| formula | space group | system | functional | remark | result | lab value |
|---|---|---|---|---|---|---|
| trigonal Cd5ZnSe5Te | P3 | - | Stillinger-Weber (force field) | - | lowest zone-center optical phonon frequency (negative if imaginary) 70.64 cm-1 | - |
| monoclinic Cr3MoSe8 | Pm | at 300 K | r2SCAN+rVV10 | metallic, and in good metals electrons carry most of the heat; the lattice part leaves out scattering by electrons, so may be too high | phonon thermal conductivity in the a direction inside one 100 nm grain 14 W/(m·K); phonon thermal conductivity in the b direction inside one 100 nm grain 18 W/(m·K); lattice thermal conductivity along the c axis within a single 100 nm grain 0.85 W/(m·K) | - |
| spinel Ag2MoO4 | - | - | revTPSS | - | theoretical Eg 1.87 eV | optical gap 3.38 eV (the highest of five samples, the lowest being 3.30 eV, at an unstated temperature, by diffuse reflectance, on a powder) |
| orthorhombic Zr3As2Se4(001) surface | Immm | - | r2SCAN+D4 | - | surface energy 0.39 J/m2 | - |
| hexagonal Hf4InC2P | P-6m2 | - | r2SCAN | - | mean Bader basin volume V_Bader of Hf 13.2 Å3; mean Bader basin volume V_Bader of In 28.3 Å3; mean Bader basin volume V_Bader of C 14.6 Å3; mean Bader basin volume V_Bader of P 20.9 Å3 | - |
| monoclinic La2Ru2Si2C | C2/m | - | Meep, on r2SCAN | - | image contrast of the mask's dense lines 95.4 %; reticle-induced offset in best focus between two pitches 6.2 nm | - |
| tetragonal YbBi2O4Br | P4/mmm | at 300 K | r2SCAN | - | phonon thermal conductivity in the a direction inside one 100 nm grain 7.1 W/(m·K); phonon thermal conductivity in the b direction inside one 100 nm grain 7.1 W/(m·K); lattice thermal conductivity along the c axis within a single 100 nm grain 0.89 W/(m·K) | - |
| orthorhombic Hf2ZrS | Cmcm | - | r2SCAN | - | ε2 at 0.5 eV excluding the intraband (Drude) term 59; ε2 at 0.75 eV excluding the intraband (Drude) term 46; ε2 at 1 eV excluding the intraband (Drude) term 37; ε2 at 1.25 eV excluding the intraband (Drude) term 33; ε2 at 1.5 eV excluding the intraband (Drude) term 30; ε2 at 2 eV excluding the intraband (Drude) term 22 | - |
| tetragonal Li2LaAlO4 | I-42m | - | r2SCAN+D3(BJ) | - | static k value 13.0 | - |
| perovskite KZnF3 | Pm-3m | - | r2SCAN | - | mass density 4.05 g cm⁻³; E_compound − E_competing phases -22 meV atom⁻¹; crystal binding energy relative to isolated atoms 3.83 eV/atom | density 4.02 g/cm³ (perovskite) |
| TbRhSi3 | I4mm | - | HSE06 | - | thermopower S (undoped, T = 300 K) 2 μV K⁻¹; thermopower S (undoped, T = 600 K) 3 μV K⁻¹; thermopower S (undoped, T = 900 K) 4 μV K⁻¹ | - |
| triclinic CsPH | P1 | - | HSE06 | - | volume per atom 33.2 Å³ per atom | - |
| tetragonal ScNi2Ag | P4/mmm | - | r2SCAN | - | unscreened plasma frequency 2.81 eV; rms Fermi velocity ⟨v_F²⟩^(1/2) 3.67 ×10⁵ m/s; ρλ 32.5 ×10⁻¹⁶ Ω m²; ωp,min 2.18 eV; plasma frequency along the direction where it is highest 3.07 eV; resistivity scaling figure of merit ρλ for the best axis 25.9 ×10⁻¹⁶ Ω m² | - |
| monoclinic Cu2Ag8In | C2/m | - | r2SCAN | - | electron occupation of the 3d subshell per copper atom 9.8; normalized first moment of the occupied Cu 3d projected density of states about EF -2.42 eV; electron occupation of the 4d subshell per silver atom 9.8; normalized first moment of the occupied Ag 4d projected density of states about EF -5.00 eV; electron occupation of the 5s subshell per indium atom 1.4; normalized first moment of the occupied In 5s projected density of states about EF -5.93 eV | - |
| rhombohedral CaSb2Te4 | R-3m | conduction-band electrons | r2SCAN+SOC | The undoped crystal's own electrons and holes change the coefficient by 10 μV/K or more up to 10¹⁸ per cm³ at 600 K and up to 10¹⁹ at 900 K, and the second set's often at heavier doping and lower temperature too. Those values hang on the gap, and on giving electrons and holes the same relaxation time. r2SCAN usually makes a gap too narrow. HSE06 gives these bands a gap of 0.53 eV | S at carrier concentration 1e+18 cm⁻³ and T = 300 K -292 μV K⁻¹; S at carrier concentration 1e+19 cm⁻³ and T = 300 K -131 μV K⁻¹; S at carrier concentration 1e+20 cm⁻³ and T = 300 K -54 μV K⁻¹ | - |
| Rb3RhO4 | I4/mmm | -3% uniaxial strain along [100] | revTPSS | - | D(E) averaged from about 0.2 eV below to about 0.2 eV above EF 0.388 states/eV per atom; spin polarisation in the vicinity of the Fermi level 99.55 %; maximum site-projected spin moment 0.931 μB | - |
| Mg2AlCr2F15 | P1 | - | r2SCAN+U | - | mass density 2.98 g cm⁻³; E_compound − E_competing phases 37 meV atom⁻¹ | - |
| Er4(Te4O10)(SO4)4 | P-1 | - | r2SCAN | - | shortest S–O distance 1.47 Å; shortest Te–O distance 1.81 Å; shortest Er–O distance 2.11 Å | - |
| Au7Pd2In2 | Immm | - | TASK | - | D(E) averaged from about 0.4 eV below to about 0.4 eV above EF 0.283 states/eV per atom | - |
| monoclinic TlCdFeCl5 | C2/c | - | r2SCAN+U+rVV10 shifted to the HSE06 gap | - | n(0) 1.86; optical dielectric constant 3.47; refractive index at 589 nm 1.91; optical anisotropy Δn in the long-wavelength limit 0.031; optical birefringence at 589 nm 0.034; V-number 28 | - |
| triclinic C2H2BClF3N | P-1 | at 1.5 GPa | LDA | doubtful | harmonic average of the effective mass of holes over crystal directions 4.100 m0 | - |
| tetragonal Y5Ru3 | I4/mcm | - | r2SCAN | - | ρλ product along the least favorable axis 31.3 ×10⁻¹⁶ Ω m² | - |
| Ta2NbGa | P4/mmm | - | r2SCAN | - | CIE 1976 lightness 80; CIE a* 0.00; CIELAB b* -1; CIELAB chroma 1 | - |
| rhombohedral KNdTe2(0001)/rhombohedral KErTe2(0001) heterojunction, fit 3 | - | - | r2SCAN+rVV10 with HSE06 band edges | 4f levels left out | hole barrier from KNdTe2 into KErTe2 -0.134 eV; electron barrier from KErTe2 into KNdTe2 -0.191 eV | - |